{"compound": "K2AuC6", "space_group": "P-3m1", "method": "r2SCAN+rVV10", "magnetic moment per atom [Bohr magnetons per atom]": 0.00}
{"compound": "KAsP2O8", "space_group": "C2/m", "method": "DFT-r2SCAN", "formation enthalpy [eV atom⁻¹]": -2.05}
{"compound": "V2H2O", "space_group": "C2/m", "method": "DFT-r2SCAN", "magnetic moment per atom [Bohr magnetons per atom]": 0.00}
{"compound": "TeCl4", "space_group": "Pna21", "expt.": "TeCl4 (C2/c): volume 29.59 Å³/atom (173 K, diffraction)", "method": "r2SCAN+rVV10", "cell volume per atom [Å3/atom]": 29.3}
{"compound": "Pt4Ag4Cd", "space_group": "I4/mmm", "method": "DFT-r2SCAN", "cell volume per atom [Å3/atom]": 16.4}
{"compound": "CoNiSi2", "space_group": "P4/mmm", "method": "DFT-PBEsol", "formation enthalpy [eV atom⁻¹]": -0.46}
{"compound": "InCl", "space_group": "Cmcm", "expt.": "InCl (P213): formation enthalpy -186.2 kJ/mol (298.15 K)", "method": "vdW-DF-cx", "formation enthalpy [eV atom⁻¹]": -0.91}
{"compound": "rhombohedral LaAlO3", "system": "temperature: 300, grain: 20", "method": "DFT-r2SCAN", "κ_L along the highest-κ direction at 300 K (r2SCAN, BTE) [W/mK]": 11.48, "isotope-pure κ_ph at T = 300 K, averaged over directions (BTE, r2SCAN) [W/mK]": 10.15, "four-phonon contribution to the total scattering rate of heat-carrying phonons at 300 K (BTE, r2SCAN) [%]": 10, "κ-weighted median phonon MFP (r2SCAN, BTE, 300 K) [nm]": 4.2}
{"compound": "YSbO3", "space_group": "Pnma", "method": "DFT-r2SCAN", "formation enthalpy [eV atom⁻¹]": -2.57}
{"compound": "Al3B2P3O12(PO4)2", "space_group": "I-4", "method": "DFT-r2SCAN", "computed band-gap energy [eV]": 6.75}
{"compound": "U2Cr", "space_group": "P6/mmm", "system": "non-spin-polarized", "method": "DFT-r2SCAN", "modulus of rigidity [GPa]": 112, "modulus of elasticity in tension [GPa]": 283}
{"compound": "Al3AsO6", "space_group": "R-3", "method": "r2SCAN+rVV10", "theoretical density [g cm⁻³]": 4.01, "formation energy with respect to competing phases [meV/atom]": 17, "cohesive energy (E_coh) [eV atom⁻¹]": 5.98}
{"compound": "Be3Ti7N9", "space_group": "R3m", "method": "DFT-PBE", "magnetic moment per atom [Bohr magnetons per atom]": 0.00}
{"compound": "Li2CoGeO4", "space_group": "Pc", "method": "r2SCAN+U", "formation enthalpy [eV atom⁻¹]": -1.99}
{"compound": "Sm2CuFeO6", "space_group": "P21/c", "method": "DFT-HSE06", "cell volume per atom [Å3/atom]": 11.3}
{"compound": "SrGeN2", "space_group": "I-4m2", "method": "DFT-r2SCAN", "theoretical density [g cm⁻³]": 5.95, "cohesive energy (E_coh) [eV atom⁻¹]": 4.29}
{"compound": "wurtzite GaP", "space_group": "P63mc", "system": "-2% isotropic strain within the (10-10) plane", "expt.": "unstrained GaP (F-43m): volume 20.24 Å³/atom (diffraction)", "method": "GFN1-xTB (tight binding)", "cell volume per atom [Å3/atom]": 21.9}
{"compound": "TlFeBr4", "space_group": "Pnna", "method": "r2SCAN+rVV10", "formation enthalpy [eV atom⁻¹]": -0.81}
{"compound": "VO(PO4)", "space_group": "P4/nmm", "expt.": "VO(PO4) (Pnma): volume 11.87 Å³/atom (diffraction)", "method": "r2SCAN+rVV10", "cell volume per atom [Å3/atom]": 11.4}
{"compound": "HgB2O3F2", "space_group": "C2", "method": "r2SCAN+rVV10", "computed E_g^dir [eV]": 3.93}
{"compound": "WNb2", "space_group": "P-3m1", "system": "-0.5% biaxial strain in the (0001) plane", "method": "DFT-PBE", "remark": "without LO-TO splitting", "highest Γ-point phonon frequency [1/cm]": 213}
{"compound": "TaNi3", "space_group": "I4/mmm", "system": "on the lattice of TaGa3", "method": "vdW-DF2", "near-Fermi-level density of states (DOS, window half-width ≈ 0.2 eV) [states/eV per atom]": 0.527, "average Fermi velocity [10⁵ m/s]": 3.618, "highest spin moment of any atom [Bohr magnetons]": 0.000}
{"compound": "rock-salt CaS", "space_group": "Fm-3m", "system": "-1% uniaxial strain along [001]", "expt.": "unstrained CaS (Fm-3m): volume 23.03 Å³/atom (diffraction)", "method": "MACE-MPA-0+D3(BJ) (machine-learned potential)", "cell volume per atom [Å3/atom]": 22.3}
{"compound": "TiSiC2", "space_group": "R3m", "system": "substitutional Hf impurity at the Ti site (Hf_Ti), at a (0001) biaxial strain of -1% (ordered structure's axes), site fraction 1/16", "method": "r2SCAN+rVV10", "computed largest energy gap near the Fermi level [eV]": 1.469, "computed electronic gap between occupied and empty levels [eV]": 1.469}